Computed values

Task: estimate the a Pourbaix diagram (r²SCAN+U, with tabulated energies of ions and oxides) result for Na₃CuFe₂O₆ [P3̄m1, No. 164] (pH: 14).
Answer: driving force to decompose in water at pH 14 and 1.23 V 0.18 eV per atom, share of its atoms other than O and H that dissolve or leave as gas at pH 14 and 1.23 V 67 % and volume of the solids with oxygen that it turns into at pH 14 and 1.23 V, over its own 0.4